DFT results

1. VTaNb2C4 (vanadium tantalum niobium carbide) (space group I-4m2): PET-OMAD-S (machine-learned potential) lowest optical phonon at the zone centre (negative if imaginary) 31.25 cm⁻¹
2. calcite-type indium(III) borate, temperature: 300, bands: hse06, carriers: holes, doping: 19: phonons at Γ and the response to a field (r2SCAN) static permittivity, as AMSET was given it 9.4, polar phonon's effective energy 50 meV
3. RbRuBr6 (space group R-3m), gap: HSE06, wavelength: 589, thickness: 500: an independent-particle absorption spectrum (r2SCAN+rVV10, shifted to HSE06's gap) calculated height of the onset of absorption above the band gap 0.25 eV, spread of the onset of absorption between polarisations 0.11 eV, absorption coefficient at 589 nm 26.55 per μm, limiting solar efficiency of a film 500 nm thick 21.5 %, refractive index at 589 nm 1.97, birefringence at 589 nm 0.594
4. Ca-Mg-Al compound CaMg2Al20 (space group P3m1): r²SCAN density 2.61 g/cm³, energy above competing phases 25 meV/atom, cohesive energy 3.39 eV/atom, states at Fermi level 0.35 per eV per atom
5. VNbCS (space group R3m): r²SCAN resistivity times mean free path, ρλ (mean over directions) 11.49 10⁻¹⁶ Ω m², resistivity times mean free path, ρλ (in the basal plane) 8.939 10⁻¹⁶ Ω m², resistivity times mean free path, ρλ (along c) 26.84 10⁻¹⁶ Ω m², Poisson's ratio (Hill average) 0.276, longitudinal speed of sound in a polycrystal 6.854 km/s, transverse speed of sound in a polycrystal 3.816 km/s
6. Na2O (space group Fm-3m), at 5 GPa: revPBE calculated smallest direct gap 2.510 eV
7. rubidium silicofluoride (Rb2SiF6) (space group Fm-3m): PBEsol mean electron mass 0.53 m_e
8. TlMo6S8 (thallium molybdenum sulfide) (space group R-3): r²SCAN density 5.86 g/cm³, energy above competing phases 35 meV/atom, cohesive energy 4.74 eV/atom, states at Fermi level 0.67 per eV per atom
9. InVBr3 (space group R-3c): r2SCAN+U+rVV10 volume 28.0 Å³/atom
10. Na7Fe2O2Cl9 (space group C2/m): r2SCAN+U density 2.34 g/cm³, energy above competing phases 64 meV/atom
11. aluminum orthoniobate (AlNbO4) (space group P21/c): GW (G0W0 from PBE) calculated smallest direct gap 3.392 eV
12. purple plague (gold dialuminide) (space group Fm-3m): PBE density of states within about 0.2 eV of the Fermi level 0.304 states/eV per atom, mean Fermi velocity 11.05 10⁵ m/s
13. BiIO6 (space group R3): optB86b-vdW volume 15.2 Å³/atom
14. NaNCO (space group R3m), (0001) biaxial strain, ε = +1%: PBE calculated band gap 4.55 eV
15. GaAlP2 (gallium aluminum phosphide) (space group P-4m2): PBEsol (remark: without LO-TO splitting) top optical phonon 434 cm-1
16. ZnP2S3 (space group P-1): r2SCAN+rVV10 volume 21.6 Å³/atom
17. cubic aluminum monophosphide, +2.25% biaxial strain parallel to (001), zero out-of-plane strain: PET-OMAD-S (machine-learned potential) (remark: without LO-TO splitting) top optical phonon 410 cm-1; vs experiment: unstrained AlP (F-43m): zone-centre TO phonon = 54.6 meV (300 K)
18. BaHf3P4 (barium hafnium phosphide) (space group R-3m): r²SCAN energy of formation -1.35 eV/atom
19. full-Heusler HfNi2Sn (space group Fm-3m): r2SCAN+rVV10 density of states within about 0.2 eV of the Fermi level 0.485 states/eV per atom, mean Fermi velocity 4.256 10⁵ m/s
20. Ba-Rh-In compound BaRh3In2 (space group P6mm), without spin polarization: r²SCAN density 8.87 g/cm³, cohesive energy 4.30 eV/atom, states at Fermi level 0.493 per eV per atom
21. Ba2CuZn2As3 (barium copper zinc arsenide) (space group P63/mmc): HSE06 net moment 0.00 μB/atom
22. Ba5Te4S (space group R-3m): PBE energy of formation -1.86 eV/atom
23. BaTcPF (space group P4/nmm): r²SCAN largest atomic moment 0.24 μB, magnetisation 0.04 T, size of the spin polarisation at Fermi level 0.0 %, lead of parallel spins over the best other order 4 meV per magnetic atom
24. K4Cl3F (space group Pm-3m): PET-OMAD-S (machine-learned potential) shear modulus (Hill average) 11.11 GPa, Young's modulus (Hill average) 28.19 GPa, highest zone-centre vibration of the computed cell 172.4 cm⁻¹, Poisson's ratio (Hill average) 0.268, longitudinal speed of sound in a polycrystal 4.114 km/s, transverse speed of sound in a polycrystal 2.315 km/s
25. Li4SO (space group P4/mmm): HSE06@PBE calculated band gap 3.76 eV
26. CsNaAu2Te2 (cesium sodium gold telluride) (space group Ibam): HSE06 calculated least direct gap 2.47 eV
27. CoZr4N4 (cobalt zirconium nitride) (space group P4/nmm): r²SCAN (remark: the magnetic order is undecided) largest atomic moment 1.77 μB, magnetisation 0.18 T, size of the spin polarisation at Fermi level 7 %, lead of parallel spins over the best other order 1 meV per magnetic atom
28. Ti2CN (space group P4/mmm): GFN1-xTB (tight binding) volume 9.5 Å³/atom
29. rock-salt TaC (space group Fm-3m), +1% biaxial strain in the (001) plane: PBEsol lowest optical phonon at the zone centre (negative if imaginary) 529.7 cm⁻¹, resistivity from phonons at 300 K (in the basal plane) 17.83 μΩ cm, resistivity from phonons at 300 K (along c) 14.95 μΩ cm, electron-phonon coupling constant λ 0.820, electrons' mean free path at 300 K 4.303 nm; vs experiment: unstrained TaC (Fm-3m): resistivity = 25 μΩ cm (295 K, handbook value), electron–phonon coupling constant = 0.62; unstrained TaC (fcc, Fm-3m): resistivity = 30 μΩ cm (pyrolytic deposit)
30. NiSi4P3 (space group Pmm2): r²SCAN density 3.06 g/cm³, energy above competing phases 51 meV/atom, cohesive energy 4.40 eV/atom, states at Fermi level 0.21 per eV per atom
31. T′-La2PdO4 (space group I4/mmm): r2SCAN+rVV10 density 7.24 g/cm³, cohesive energy 6.34 eV/atom; vs experiment: density = 7.177 g/cm³ (powder, X-ray)
32. Rh-Cu-Al compound Rh2CuAl (space group Pmm2): r²SCAN lowest optical phonon at the zone centre (negative if imaginary) 107.2 cm⁻¹